Calculations on CuGa5Se8 (F-43m, cubic) with DFT (PBEsol) yield an electronic DOS in a window of about ±0.4 eV centered on the Fermi energy of 0.232 states/eV per atom.
Calculations on B2 ZrRu with optB88-vdW yield an electronic DOS in a window of about ±0.4 eV centered on the Fermi energy of 0.402 states/eV per atom.
With DFT (LDA), we obtain for a Ga-on-Si substitution (next to 1 Co, 3 Ni, 3 Si and 3 W) in WCo2Ni2Si7 (R3m, rhombohedral) (14.3% Ga-doped) an electronic DOS in a window of about ±0.4 eV centered on the Fermi energy of 0.282 states/eV per atom.
With PBE+D2, we obtain for a B-on-P substitution in MnCoP (Pnma, orthorhombic) (25% B-doped) an electronic DOS in a window of about ±0.4 eV centered on the Fermi energy of 0.654 states/eV per atom, a spin polarization P close to the Fermi level of -3.32 %, a net magnetic moment of the simulation cell (spin only) of 11.49 μ_B and a highest spin magnetic moment among all atomic sites of 2.564 μ_B.
With PW91, we obtain for MgPbS2 (P4/mmm, tetragonal) an electronic DOS in a window of about ±0.4 eV centered on the Fermi energy of 0.035 states/eV per atom.
With DFT (PBE), we obtain for pyrite-type gold diantimonide an electronic DOS in a window of about ±0.4 eV centered on the Fermi energy of 0.430 states/eV per atom.
Calculations on rock-salt yttrium monosulfide (Fm-3m, cubic) with MS2 yield an electronic DOS in a window of about ±0.4 eV centered on the Fermi energy of 0.421 states/eV per atom.
With optB88-vdW, we obtain for a neutral Si-on-C antisite in Ge3Si2C (P3m1) (24-atom cell) an electronic DOS in a window of about ±0.4 eV centered on the Fermi energy of 0.102 states/eV per atom.
With DFT (PBE), we obtain for ZrPtSiGe (Pmm2) an electronic DOS in a window of about ±0.4 eV centered on the Fermi energy of 0.492 states/eV per atom.
With DFT (LDA), we obtain for RuSiO4 (I41md) an electronic DOS in a window of about ±0.4 eV centered on the Fermi energy of 0.331 states/eV per atom and an E_mix (ref. SiO2 and RuO2, both P42/mnm) of 80.38 meV/atom.
Calculations on 9R lithium with WC yield an electronic DOS in a window of about ±0.4 eV centered on the Fermi energy of 0.469 states/eV per atom, a polarization-averaged intraband plasma energy of 6.527 eV, an in-plane Drude plasma frequency of 6.439 eV, a Drude plasma energy ħω_p along the c axis of 6.699 eV, a product of resistivity and electron mean free path, averaged over directions of 9.604 10⁻¹⁶ Ω m² and a basal-plane ρλ of 9.734 10⁻¹⁶ Ω m². In the lab, Li (Im-3m) shows a plasma energy of 6.4 eV (by fitting optical data) and a plasma energy of 6.4 eV (Drude fit to optical data).
With LAK, we obtain for palladium (Fm-3m, cubic) (remark: doubtful) an electronic DOS in a window of about ±0.4 eV centered on the Fermi energy of 1.499 states/eV per atom.
Calculations on the neutral Hf vacancy in HfMo2 (Fd-3m, cubic) (supercell size: 24 atoms) with DFT (LDA) yield an electronic DOS in a window of about ±0.4 eV centered on the Fermi energy of 0.818 states/eV per atom.
Calculations on TiNb4VN6 (P3m1, trigonal) with DFT (PBEsol) yield an electronic DOS in a window of about ±0.4 eV centered on the Fermi energy of 0.534 states/eV per atom.
Calculations on a neutral Te-on-Ni antisite in NiAs-type NiTe (P63/mmc) (under +0.5% of biaxial strain in the (0001) plane, 32-atom cell) with DFT (r2SCAN) yield an electronic DOS in a window of about ±0.4 eV centered on the Fermi energy of 0.607 states/eV per atom.
With DFT (r2SCAN), we obtain for Ga substituting for Si (8-fold site) in PdNiSi2 (P21/m) (6.25% Ga) an electronic DOS in a window of about ±0.4 eV centered on the Fermi energy of 0.286 states/eV per atom.
Calculations on Sc4Cu3Au (Im-3m, cubic) with DFT (r2SCAN) yield an electronic DOS in a window of about ±0.4 eV centered on the Fermi energy of 0.703 states/eV per atom.
With DFT (PBEsol), we obtain for PdCo5 (P-6m2, hexagonal) an electronic DOS in a window of about ±0.4 eV centered on the Fermi energy of 0.990 states/eV per atom, a spin polarization P close to the Fermi level of -60.39 % and a highest spin magnetic moment among all atomic sites of 1.799 μ_B.
With DFT (r2SCAN), we obtain for Hf4C3N (Pm-3m, cubic) (remark: doubtful) an electronic DOS in a window of about ±0.4 eV centered on the Fermi energy of 0.160 states/eV per atom.
With DFT (r2SCAN), we obtain for a Br-on-Te substitution (site 2 of 3) in VMoSTe3 (P3m1, trigonal) (substituted fraction x = 1/12) an electronic DOS in a window of about ±0.4 eV centered on the Fermi energy of 0.269 states/eV per atom, a spin polarization P close to the Fermi level of 34.83 %, a net magnetic moment of the simulation cell (spin only) of 4.877 μ_B and a highest spin magnetic moment among all atomic sites of 1.469 μ_B.
Calculations on the neutral C vacancy (site 1 of 4) in ordered Sn2.5Ge0.5C2 (Cm, monoclinic) (supercell size: 30 atoms) with r²SCAN+rVV10 yield an electronic DOS in a window of about ±0.4 eV centered on the Fermi energy of 0.179 states/eV per atom.
Calculations on SrNaInHg (P4/mmm, tetragonal) (periodic 2/2 multilayer) with r²SCAN+SOC yield an electronic DOS in a window of about ±0.4 eV centered on the Fermi energy of 0.530 states/eV per atom.
With DFT (LDA), we obtain for an O-on-H substitution in fluorite-type scandium dihydride (Fm-3m, cubic) (12.5% O-doped) an electronic DOS in a window of about ±0.4 eV centered on the Fermi energy of 0.319 states/eV per atom.
Calculations on L12 PdAu3 (Pm-3m, cubic) with DFT (PBEsol) (remark: doubtful) yield an electronic DOS in a window of about ±0.4 eV centered on the Fermi energy of 0.351 states/eV per atom.
With DFT (PBE), we obtain for CsCl-type rhodium aluminide (remark: doubtful) an electronic DOS in a window of about ±0.4 eV centered on the Fermi energy of 0.287 states/eV per atom.
Calculations on O substituting for N (next to 6 V) in TaV2N3 (P-6m2) (8.33% O) with DFT (PBEsol) yield an electronic DOS in a window of about ±0.4 eV centered on the Fermi energy of 0.155 states/eV per atom.
With rSCAN, we obtain for Sc2CuAu (P4/mmm, tetragonal) an electronic DOS in a window of about ±0.4 eV centered on the Fermi energy of 0.692 states/eV per atom.
With DFT (r2SCAN), we obtain for the neutral Mo vacancy (site 1 of 2) in molybdenum mononitride (P63/mmc, hexagonal) (32-atom supercell at -0.8% (0001) epitaxial strain) an electronic DOS in a window of about ±0.4 eV centered on the Fermi energy of 0.337 states/eV per atom.
With DFT (PBE), we obtain for an As-on-Se substitution (site 1 of 2) in ordered PtS0.5SeTe0.5 (Pm, monoclinic) (substituted fraction x = 1/8) an electronic DOS in a window of about ±0.4 eV centered on the Fermi energy of 0.286 states/eV per atom.
With optB86b-vdW, we obtain for VSiC2 (P3m1) an electronic DOS in a window of about ±0.4 eV centered on the Fermi energy of 0.356 states/eV per atom.
With DFT (r2SCAN), we obtain for a Zn-on-Al substitution (site 2 of 3) in D023 zirconium trialuminide (I4/mmm, tetragonal) (8.33% Zn-doped) an electronic DOS in a window of about ±0.4 eV centered on the Fermi energy of 0.255 states/eV per atom.
With DFT (r2SCAN), we obtain for HfTaC2 (P4/mmm, tetragonal) (periodic 1/1 multilayer) an electronic DOS in a window of about ±0.4 eV centered on the Fermi energy of 0.246 states/eV per atom, a Hill-averaged shear modulus GH of 223.2 GPa, a Young's modulus E in the Hill approximation of 533.7 GPa, a polarization-averaged intraband plasma energy of 6.729 eV, an in-plane Drude plasma frequency of 6.568 eV and a Drude plasma energy ħω_p along the c axis of 7.039 eV. In the lab, HfTaC2 (alloy, Fm-3m) shows a Young's modulus of 559.3 GPa.